Simulation summary

Compound  Symmetry  System  Functional  Remark  Result  observed
C$_{10}$H$_{10}$F$_{4}$N$_{3}$NbO  Cc, monoclinic  -  r²SCAN+rVV10  -  hole effective mass along the b axis 3.2 m_e  -
LiCoN  Pmn2$_{1}$, orthorhombic  biaxially strained by +1.5% in the (010) plane  DFT (r2SCAN)  -  distance from Li to its farthest first-shell neighbor 2.004 Å; ε$_{⊥}$ (normal to the (010) plane) -1.188 %  -
BaInAs  P3m1  -  r²SCAN+rVV10 shifted to the HSE06 gap  -  refractive index perpendicular to the c axis at 589 nm 3.91; index of refraction along c at a wavelength of 589 nm 3.31  -
MgLa$_{2}$VO$_{6}$(11$\bar{2}$0)  R$\bar{3}$, rhombohedral  thickness t = 11.1 Å  HISS  -  calculated band gap 3.8 eV  -
amorphous Mo72Al28  -  -  DFT (r2SCAN)  a learned potential made the glass; some cells are partly ordered  electrical resistivity at 300 K from the Kubo-Greenwood formula 145 micro-ohm cm  -
VMo$_{2}$S$_{4}$  C2/m, monoclinic  -  PBEsol+DMFT  -  largest long-lived d-shell local moment in the paramagnetic state 2.565 μ_B; max. instantaneous d moment 2.840 μ_B  -
Sn$_{6}$PdSe$_{2}$  P$\bar{6}$2m, hexagonal  -  PBEsol+DMFT  -  largest long-lived d-shell local moment in the paramagnetic state 0.000 μ_B; max. instantaneous d moment 0.729 μ_B; quasiparticle mass enhancement 1/Z 1.002  -
In$_{2}$Ga$_{2}$PAs$_{3}$  Fmm2, orthorhombic  -  hybrid DFT (HSE06)  -  density ρ 5.205 g/cm^3; mean nearest-neighbor separation 2.471 Å; unit-cell parameter a 8.228 Å; b 8.252 Å; unit cell dimension c 11.74 Å; avg. distance from Ga to its 4 NNs 2.465 Å  -
SrLaNi2Ge4  No. 38  -  DFT (r2SCAN)  -  Fermi-level density of states 0.43 per eV per atom  -
Sr3BiI3  Pm-3m  -  r²SCAN+rVV10  -  m$_{e}$* 0.43 m_e  -
CsCr$_{3}$S$_{5}$  C2/m, monoclinic  -  DFT (r2SCAN)  -  EFG V$_{zz}$ (Cs) -12.1 ×10²¹ V/m²; quadrupole asymmetry parameter for cesium 0.47; Cs quadrupolar coupling magnitude 1.01 MHz; max. NQR freq. (Cs) 0.211 MHz  -
LaPd$_{2}$Zn$_{3}$  P6/mmm, hexagonal  -  DFT (r2SCAN)  -  volume per atom 18 A^3/atom  -
GeSiSe$_{3}$  C2/m, monoclinic  -  r²SCAN with spin–orbit coupling  The undoped crystal's own electrons and holes change the coefficient by 10 μV/K or more up to 10¹⁸ per cm³ at 900 K, and the second set's often at heavier doping and lower temperature too. Those values hang on the gap, and on giving electrons and holes the same relaxation time. r2SCAN usually makes a gap too narrow. HSE06 gives these bands a gap of 1.55 eV  600 K conductivity-to-relaxation-time ratio (undoped) 0.00022 ×10¹⁸ per Ω m s; 900 K conductivity-to-relaxation-time ratio (undoped) 0.012 ×10¹⁸ per Ω m s  -
BaPdGaGe2  Fmm2  -  BEEF-vdW  -  average DOS within approximately ±0.4 eV of the Fermi level 0.392 states/eV per atom  -
KZnPdCl$_{6}$  C2, monoclinic  -  r²SCAN+rVV10  -  m$_{e}$* 15.00 m_e  -
Sr$_{2}$SnSe$_{3}$  C2/c, monoclinic  -  DFT (r2SCAN)  -  r2SCAN-calculated ε$_{inf}$ 7.50  -
GeSi$_{7}$  P$\bar{4}$3m, cubic  -  hybrid DFT (HSE06)  -  calculated minimum vertical gap between the valence and conduction bands 0.95 eV; calculated fundamental gap including spin–orbit effects 0.92 eV  -
chalcopyrite copper aluminum telluride  -  -  r²SCAN+D4  -  ΔE$_{f}$ -0.4 eV/atom  -
CdHf(BO$_{3}$)$_{2}$  R$\bar{3}$, rhombohedral  -  an optimally tuned hybrid (PBE-based, with a spin-orbit correction)  -  min. direct gap minus E$_{g}$ (optimally tuned hybrid DFT) 0.58 eV  -
C$_{16}$H$_{16}$S$_{2}$  P2$_{1}$/c, monoclinic  -  r²SCAN+rVV10  -  energy above the ground-state hull 150 meV per atom; cohesive energy of the solid 4.91 eV/atom; density ρ 1.35 g/cm^3  -
La$_{6}$Sb$_{4}$O$_{12}$Te$_{3}$  Fd$\bar{3}$m, cubic  -  DFT (r2SCAN)  -  calculated SOC-corrected minimum direct gap 0.79 eV  -
C$_{18}$H$_{10}$Cl$_{2}$O$_{2}$S$_{2}$  P$\bar{1}$, triclinic  P = 2 GPa  DFT-LDA  doubtful  m$_{e}$* 4.96 m_e  -
ZrNbW  Imma, orthorhombic  -  r²SCAN+SOC  -  calculated band gap 0.0 eV  -
FeSn$_{4}$  P4/mcc, tetragonal  -  MACE-MPA-0 (machine-learned potential)  -  lowest optical phonon frequency at Γ (imaginary shown as negative) 15.27 cm-1  -
Ba$_{3}$MnHf$_{2}$O$_{9}$  P$\bar{3}$m1, trigonal  T/K = 600  r²SCAN+U  -  phonon frequency below which 50% of the heat is carried 61 cm-1; phonon frequency below which 90% of the heat is carried 273 cm-1  -
C$_{10}$H$_{10}$Br$_{2}$Cl$_{4}$CoN$_{2}$  P$\bar{1}$, triclinic  -  r²SCAN+rVV10  -  energy above the ground-state hull 209 meV per atom; cohesive energy of the solid 4.49 eV/atom; density ρ 2.14 g/cm^3  -
NaBaMoN$_{3}$  C2/c, monoclinic  -  r²SCAN with spin–orbit coupling  -  spin splitting ΔE$_{VB}$ 0.00 meV; valence-band spin-splitting strength α$_{v}$ 0.00 eV Å; spin splitting of the conduction band 0.00 meV; spin-splitting strength α in the conduction band 0.00 eV Å  -
Ca$_{3}$AsN  Pnma, orthorhombic  -  HSE06 with spin–orbit coupling  -  900 K intrinsic carrier concentration 1.7e+15 cm⁻³  -
Ca$_{2}$Ag$_{4}$InSn$_{3}$  P$\bar{4}$m2, tetragonal  -  DFT (r2SCAN)  -  Ca 3d PDOS at E$_{F}$ (states/eV/Ca atom) 0.36; Ag 4d PDOS at E$_{F}$ (states/eV/Ag atom) 0.082; In 5s PDOS at E$_{F}$ (states/eV/In atom) 0.091; In 5p PDOS at E$_{F}$ (states/eV/In atom) 0.43; Sn 5s PDOS at E$_{F}$ (states/eV/Sn atom) 0.040; Sn 5p PDOS at E$_{F}$ (states/eV/Sn atom) 0.71  -
MnGa2S4  Pm  -  hybrid DFT (HSE06)  -  calculated minimum vertical gap between the valence and conduction bands 2.25 eV  MnGa2S4 (I-4): band gap 3.75 eV (single crystal, along c, spectroscopic ellipsometry)
La$_{5}$Au$_{2}$(30$\bar{1}$)  C2/c, monoclinic  -  DFT (r2SCAN)  -  surface formation energy 0.9 J m-2  -
silver bismuth disulfide  R$\bar{3}$m, rhombohedral  -  DFT (r2SCAN)  -  Pugh's ratio B/G 3.67; longitudinal speed of sound 3.60 km s⁻¹; transverse acoustic velocity 1.61 km s⁻¹; v$_{m}$ 1.82 km s⁻¹; Debye temperature 192 K; lower limit of lattice thermal conductivity 0.48 W/(m K)  AgBiS2 (cation-disordered rock salt cubic, Fm-3m): longitudinal speed of sound 3047 m/s, transverse speed of sound 1476 m/s